Simulation summary

Task: estimate the r²SCAN+U result for CuNiF4 (Pc, #7).
Answer: elastic constant C11 174 GPa, elastic constant C12 85.5 GPa, elastic constant C13 85.8 GPa, elastic constant C22 116 GPa, elastic constant C23 81.0 GPa and elastic constant C33 135 GPa

Task: estimate the HSE result for a Nb-on-Ti substitution in BaTi4O9 (barium tetratitanate) (Pmmn, #59) (at (0.25, 0.54, 0.69) on a 4e lattice site).
Answer: 0–0 transition energy for hole capture starting from charge state 0 4.01 eV, dFC (hole capture, initial charge state 0) 0.85 eV, mean phonon energy Eph for capture of a hole by the 0 charge state 95 meV, lower bound on the Huang–Rhys factor S for hole capture in charge state 0 9.0, classical activation barrier to radiationless hole capture at a centre of charge 0 2.91 eV and vertical emission energy for radiative hole capture by the 0 state 3.15 eV

Q: What does r²SCAN give for Ni8Al (I4/mmm, #139)?
A: The incompressibility is 211 GPa.

Task: estimate the r²SCAN result for Cs2CdSbH (P2_1/m, #11) (cell parameters taken from Cs2CdAsH).
Answer: hole effective mass (harmonic mean over directions) 0.342 m_0 and median of the energy distribution of optical transitions 3.938 eV

Q: What does r²SCAN+rVV10 with HSE06 band edges give for N vacancy in C12H10CdN2O8 (P2/c) (remark: Its formation energy is below zero at every Fermi level, so either the crystal takes up this defect in bulk, or a competing phase that would limit it isn't listed)?
A: The number of unpaired electrons in the +1 charge state is 0.00, the number of unpaired electrons in the 0 charge state is 1 and the number of unpaired electrons in the -1 charge state is 0.00.

Q: What does r²SCAN give for Zr3RhC (Cmcm, #63)?
A: The E_form is -0.76 eV atom⁻¹.

Q: What does HSE give for CeRu2BP (Cmcm, #63)?
A: The E_form is -0.85 eV atom⁻¹.

Q: What does r²SCAN+rVV10 give for C20H16CoN6O10 (P-1, #2)?
A: The average volume per atom is 9.2 Å^3/atom.

Q: What does r²SCAN give for zinc-blende gallium phosphide?
A: The E_form is -0.53 eV atom⁻¹.
As measured, it has a formation enthalpy of -103.2 kJ/mol (298 K, tin solution calorimetry).

Q: What does HSE give for AgTlTe (P4/nmm, #129) (remark: doubtful)?
A: The me* is 0.18 m_0.

Q: What does r²SCAN give for RhZn4 (I4/m, #87)?
A: The ρλ product along the least favorable axis is 11.2 ×10⁻¹⁶ Ω m².

Task: estimate the r²SCAN+U+rVV10 result for KMn5Cl12 (P2_1/m, #11).
Answer: magnetic moment per atom 1.33 μB per atom

Q: What does HSE give for ordered In0.25Ga0.5Al0.25P (P-42m, #111) (-0.5% equibiaxial strain in (001))?
A: The theoretical VBM–CBM gap is 2.32 eV.

Q: What does r²SCAN give for La2PdPt3Al2 (P3m1, #156)?
A: The CIELAB lightness L* is 71, the CIELAB a* (+ red, − green) is 11, the CIELAB b* is -1 and the CIELAB chroma is 11.

Q: What does r²SCAN give for Ca2PaIr2 (C2/c, #15)?
A: The ρλ product along the least favorable axis is 51.8 ×10⁻¹⁶ Ω m².

Q: What does r²SCAN give for Cu6IrO8Cl (Fm-3m)?
A: The splitting between the top valence band and the next same-spin band is 0.29 eV.

Q: What does r²SCAN+rVV10 give for Rb2PmSmTe4 (P2/m) (remark: 4f levels left out)?
A: The energy above hull (E_hull) is 0.0 meV atom⁻¹, the crystal density is 5.31 g/cm^3 and the formation energy with SOC is -1.656 eV atom⁻¹.

Task: estimate the r²SCAN+rVV10 result for Cs3CuCd2Br9 (P-3m1).
Answer: nearest-neighbour Cu–Br distance 2.59 Å, nearest-neighbour Cd–Br distance 2.75 Å and nearest-neighbour Cs–Br distance 3.79 Å

Task: estimate the r²SCAN+D3(BJ) result for ordered CaAl0.5Ga0.5SbO5 (C2, #5).
Answer: average ε∞ 3.362 and static refractive index n(0) averaged over directions 1.833

Q: What does r²SCAN+D3(BJ) give for ordered In0.6Ga0.4P0.4Sb0.6 (C2, #5) (+0.8% equibiaxial strain in (010))?
A: The theoretical VBM–CBM gap is 0.59 eV.

Q: What does r²SCAN+rVV10 give for MoTe2 (molybdenum ditelluride) (P-6m2, #187) (+1% equibiaxial strain in (0001))?
A: The lattice parameter a is 3.577 Å, the unit cell dimension c is 7.806 Å, the crystal density is 6.743 g/cm^3, the average distance from each atom to its closest neighbor is 2.730 Å, the shortest Mo–neighbor distance in the first coordination shell is 2.730 Å and the d_max from Mo to its first coordination shell is 2.730 Å.
Experimentally, unstrained MoTe2 (hexagonal, P63/mmc) has a density of 7.78 g/cm³ (powder, theoretical density from lattice constants).

Q: What does r²SCAN+rVV10 give for P63/mcm Ti5Si3(0001) on R-3m Bi2Te3(0001)?
A: The shortest interfacial contact distance is 2.61 Å.

Task: estimate the HSE result for ordered Mn2HgSe0.5Te2.5 (Cm, #8) (cell parameters taken from Cd4Hg2SeTe5).
Answer: maximum spin magnetic moment on a single atom 4.581 Bohr magnetons

Q: What does r²SCAN give for MgZr3Tc2 (P4/mmm)?
A: The DOS(EF) is 0.64 per eV per atom.

Q: What does r²SCAN give for ErMgPd (P-62m, #189)?
A: The hyperbolic spectral bandwidth Δ(ħω) is 0.00 eV and the interband ε2 averaged over 800–2500 nm is 45.

Task: estimate the r²SCAN+rVV10 with HSE06 band edges result for a C-on-As substitution in Ba2SrAs4 (Fdd2, #43) (Wyckoff 16b, (x, y, z) = (0.08, 0, 0.01)).
Answer: trap level Et − Ev (1+/0) 0.75 eV, trap depth Ec − Et (1+/0) 0.43 eV, trap level Et − Ev (0/1-) 1.02 eV and trap depth Ec − Et (0/1-) 0.16 eV

Q: What does GGA-PBEsol give for TiPt2Ni (I4/mmm, #139)?
A: The resistivity ρ at 300 K is 15.0 micro-ohm cm.

Q: What does r²SCAN give for CaY2RhO6 (P21/c)?
A: The incompressibility is 153 GPa.

Task: estimate the r²SCAN result for Fe6Ga2B (P-62m, #189).
Answer: average volume per atom 11.6 Å^3/atom

Q: What does HSE06 with spin–orbit coupling give for ordered WSe0.5S1.5 (P-6m2, #187)?
A: The undoped Seebeck coefficient at 600 K is -291 μV K⁻¹ and the undoped Seebeck coefficient at 900 K is -232 μV K⁻¹.

Q: What does r²SCAN give for CaGa4O7 (C2/c, #15) (T/K = 600)?
A: The phonon thermal conductivity in the a direction inside one 100 nm grain is 2.5 W/m·K, the κL along b in a single 100 nm grain is 2.4 W/m·K and the κL along c in a single 100 nm grain is 3.9 W/m·K.

Q: What does PET-MAD-S 1.6 (machine-learned potential) give for La7In (Fm-3m, #225) (+4.5% [110] uniaxial strain) (remark: doubtful: this method may have relaxed the cell to another structure than the given one)?
A: The lowest zone-center optical phonon frequency (negative if imaginary) is -38.78 cm^-1.